r²SCAN gives La2AuNBr2 in Ibam a density of 6.61 g/cm³ and a cohesive energy of 4.90 eV/atom.
r²SCAN predicts that Li2BeF4 (dilithium tetrafluoroberyllate) in Fddd has an electronic permittivity of 1.90.
HSEsol predicts that rubidium platinum selenide (RbPt2Se3) in R-3m has an energy of formation of -0.80 eV per atom.
r²SCAN gives δ3-molybdenum mononitride a shear modulus of 209 GPa and a Young's modulus of 521 GPa. Measurements on it find a shear modulus of 190 GPa (ultrasonic sound velocities).
GGA-PBEsol gives copper silver iodide (CuAgI2) in P-4m2 a bulk modulus of 41 GPa.
r²SCAN predicts that BaTaPN4 in I-4 has a density of 5.42 g/cm³, an energy above competing phases of 116 meV/atom and a cohesive energy of 5.73 eV/atom.
r2SCAN+U predicts that cobalt chromium vanadium oxide (CoCrVO5) in C2/c has a largest altermagnetic splitting of 0.37 eV, a mean altermagnetic splitting of 0.063 eV and a lead of the best altermagnetic order over the best other of 9.3 meV per magnetic atom.
HSE predicts that LaPO4 in I41/a has a computed least direct gap of 6.98 eV. Measurements on LaPO4 (P21/c) find a band gap of 8.7 eV.
PBE0@PBE predicts that NaTlO2 in R-3m (-3% biaxial strain in the (0001) plane, other dimensions held) has a computed band gap of 2.65 eV.
r²SCAN predicts that chromium osmium oxide (Cr3OsO8) in Pmmm has a largest atomic moment of 2.08 μB, a magnetisation of 0.73 T, a size of the spin polarisation at Fermi level of 24 % and a lead of parallel spins over the best other order of 12 meV per magnetic atom.
r²SCAN gives alpha-beryllium monoxide ((0001) plane strained biaxially by +0.5%) a computed smallest direct gap of 8.230 eV. When unstrained BeO (wurtzite, P63mc) is measured, the band gap is 10.6 eV.
r²SCAN gives platinum copper silicide (Pt2CuSi6) in I4/mmm a net moment of 0.00 μB per atom.
r2SCAN+rVV10 predicts that calcium yttrium iodide (Ca2YI6) in P2/m has a largest atomic moment of 0.43 μB, a magnetisation of 0.00 T and a lead of parallel spins over the best other order of -12 meV per magnetic atom.
r²SCAN predicts that lithium calcium manganese hydride (LiCaMnH8) in I-4 has a density of 2.00 g/cm³, an energy above competing phases of 20 meV/atom and a cohesive energy of 2.61 eV/atom.
r²SCAN gives calcium gallium fluoride (CaGaF5) in C2/c an energy of formation of -3.48 eV per atom.
PET-OMat-S (machine-learned potential) predicts that O3-NaRhO2 has a mean lattice thermal conductivity at 300 K of 30.76 W/(m K), a lattice thermal conductivity across the c axis at 300 K of 42.64 W/(m K), a lattice thermal conductivity along the c axis at 300 K of 6.984 W/(m K) and a mean lattice thermal conductivity at 300 K with a single isotope of each element of 30.79 W/(m K).
r2SCAN+U+rVV10 predicts that manganese tungsten bromide (Mn3W2Br12) in P2/m has a density of 5.08 g/cm³ and an energy above competing phases of 68 meV/atom.
GGA-PBEsol gives Si4Ge3C in P-43m a density of 3.964 g/cm³, a mean distance to the nearest neighbour of 2.143 Å, a lattice constant a of 5.234 Å, a mean distance from C to its 4 nearest neighbours of 2.010 Å and a mean distance from Ge to its 4 nearest neighbours of 2.364 Å.
r²SCAN gives strontium calcium manganese oxide (SrCaMn2O6) in Pmn21 an energy of formation of -2.59 eV per atom.
GGA-PBE predicts that a Mn atom occupying an In lattice site (Mn(In)) in rocksalt indium mononitride (1/16 substitution) has a lattice constant a of 4.686 Å, a mean distance from the doped site to its 6 nearest neighbours of 2.258 Å and a change in volume per atom of -1.388 %.
rev-vdW-DF2 predicts that CuAu-ordered In0.5Ga0.5Sb has a volume of 33.3 Å³ per atom.
GGA-PBEsol predicts that double perovskite Cs2NaLuCl6 has a density of 3.80 g/cm³.
r²SCAN predicts that 1T'-tantalum(IV) telluride has a root-mean-square Fermi velocity of 4.06 10⁵ m/s and a difference between the highest and the lowest plasma frequency in r2SCAN of 2.08 eV.
HSE predicts that lanthanum platinum oxide (La2Pt2O5) in P42/m has a computed band gap of 3.33 eV.
MACE-MPA-0 (machine-learned potential) gives fcc calcium metal a volume of 42.6 Å³ per atom. In the lab, it shows a volume of 43.63 Å³/atom (299 K, diffraction).
HSE predicts that KBe2(BO3)F2 in R32 has a computed least direct gap of 8.13 eV. In experiments on it, the optical gap is 8.43 eV (UV absorption edge).
r²SCAN gives Rb2TcOF4 in Cmcm a volume of 19.1 Å³ per atom.
GGA-PBEsol gives α-titanium in P63/mmc ((0001) plane strained biaxially by -0.8%) a volume of 16.6 Å³ per atom. Experiment gives unstrained Ti (P63/mmc) a volume of 17.66 Å³/atom (diffraction).
PW91 gives InAlO3 in R3m a bulk modulus of 177 GPa.
r²SCAN predicts that fluorite-type palladium dihydride has a density of 8.20 g/cm³, an energy above competing phases of 128 meV/atom and a states at Fermi level of 0.03 per eV per atom.
GGA-PBE gives WSiC2 in P3m1 (-3% biaxial strain in the (0001) plane) a density of states within about 0.2 eV of the Fermi level of 0.423 states/eV per atom, an energy relative to the unstrained cell of 32.61 meV/atom and a mean in-plane stress, positive in tension of -15.57 GPa.
GGA-PBEsol gives ordered In0.5Ga0.5N in R3m (+3% strain applied along the [0001] axis) an elastic constant C44 of 57.69 GPa, an energy relative to the unstrained cell of 9.769 meV/atom, a uniaxial stress, positive in tension of 8.174 GPa, a Poisson's ratio (Hill average) of 0.287, a longitudinal speed of sound in a polycrystal of 6.036 km/s and a transverse speed of sound in a polycrystal of 3.301 km/s.